Simulation summary

We ran r2SCAN+rVV10 on a neutral Mg vacancy in Mg<sub>2</sub>CdSe<sub>3</sub> [Cc, #9] (lattice site 4a (0 0.08 0), μ_Mg at the Mg-rich limit) and found that its formation energy is 5.57 eV.
When Co<sub>25</sub>Ni<sub>4</sub> [I-43m, #217] is calculated with DFT (r2SCAN), the log moment slope with log volume is 0.59 and the hydrostatic bulk modulus is 209 GPa.
When p-type carriers in BaTe<sub>3</sub>O<sub>8</sub> [C2/c, #15] is calculated with HSE06+SOC, the highest power factor over relaxation time (300 K) is 12 ×10¹⁰ W/(m K² s), the highest power factor over relaxation time (600 K) is 20 ×10¹⁰ W/(m K² s) and the highest power factor over relaxation time (900 K) is 22 ×10¹⁰ W/(m K² s).
We ran revPBE+D3 on xenotime YPO4 [I41/amd] and found that its theoretical least direct gap is 6.20 eV. In the lab, it shows an optical gap of 8.55 eV (powder, 7 K, exciton peak in VUV luminescence excitation spectrum).
We ran DFT (r2SCAN) on Ca2GaNbO6 [P21/c] (at 600 K) and found that its frequency below which heat is carried in 100 nm grains (50%) is 96 cm-1 and its frequency below which heat is carried in 100 nm grains (90%) is 306 cm-1.
When NaLuPoTe [P3m1, #156] (3/3 SL) is calculated with DFT (PBEsol), the mean electronic relative permittivity is 8.691 and the long-wavelength refractive index (mean over directions) is 2.948.
When Ba<sub>3</sub>Ag<sub>4</sub>In<sub>4</sub> [Immm, #71] is calculated with DFT (r2SCAN), the mean Bader basin volume (Ba) is 29.6 Å³, the mean Bader basin volume (Ag) is 29.7 Å³ and the mean Bader basin volume (In) is 30.5 Å³.
When Ba3Ga4Al4 [Immm] is calculated with DFT (r2SCAN), the elastic constant (C44) is 39.8 GPa, the elastic constant (C55) is 41.6 GPa and the elastic constant (C66) is 33.0 GPa.
We ran r2SCAN+U on Cs<sub>4</sub>Fe<sub>2</sub>O<sub>5</sub> [C2/c, #15] and found that its field gradient Vzz (Fe) is 6.83 ×10²¹ V/m² and its field gradient's asymmetry (Fe) is 0.96.
When Sr<sub>2</sub>Ir<sub>4</sub>Ge<sub>3</sub>As [P-4m2, #115] is calculated with DFT (r2SCAN) (remark: metallic, and in good metals electrons carry most of the heat), the bulk over shear modulus is 2.80, the longitudinal sound speed is 4.31 km/s, the transverse sound speed is 2.12 km/s, the mean sound speed is 2.38 km/s, the Debye temperature is 267 K and the minimum lattice thermal conductivity is 0.67 W/(m K).
We ran DFT (PBEsol) on ordered Sc<sub>0.25</sub>Ga<sub>0.25</sub>Al<sub>0.5</sub>N [P2/m, #10] (remark: without LO-TO splitting) and found that its highest zone-center phonon frequency is 717 cm⁻¹.
We ran r2SCAN+rVV10 on Sn3Se4 [R-3m] (remark: metallic, and in good metals electrons carry most of the heat) and found that its bulk over shear modulus is 2.73, its longitudinal sound speed is 3.09 km/s, its transverse sound speed is 1.53 km/s, its mean sound speed is 1.72 km/s, its Debye temperature is 172 K and its minimum lattice thermal conductivity is 0.39 W/(m K).
We ran HISS on a Si substitutional on Ga in Sc<sub>4</sub>RuCu<sub>2</sub>Ga [R-3m, #166] (1 out of 4) and found that its density of states within about 0.4 eV of the Fermi level is 0.452 states/eV per atom.
We ran DFT (r2SCAN) on Zn6InGa6 [Immm] and found that its electrons per atom (filled shells, Ga 4s) is 1.5, its band centre from the Fermi level (filled shells, Ga 4s) is -5.82 eV, its electrons per atom (filled shells, Ga 4p) is 2.5 and its band centre from the Fermi level (filled shells, Ga 4p) is -4.01 eV.
When Ni<sub>4</sub>AgZn<sub>5</sub> [P4/mmm, #123] is calculated with DFT (r2SCAN), the states at the Fermi level per eV per atom of its element (Ni 3d) is 0.39, the states at the Fermi level per eV per atom of its element (Ag 4d) is 0.046 and the states at the Fermi level per eV per atom of its element (Zn 3d) is 0.008.
When the PbSnO<sub>3</sub>/Pb<sub>0.5</sub>Ba<sub>0.5</sub>TiO<sub>3</sub> heterojunction, (001) orientation, at the in-plane lattice constant of PbSnO<sub>3</sub> is calculated with a dielectric-dependent hybrid+SOC (remark: this method failed a lab check: barrier for electrons), the electron barrier from the first layer into the second is -0.309 eV.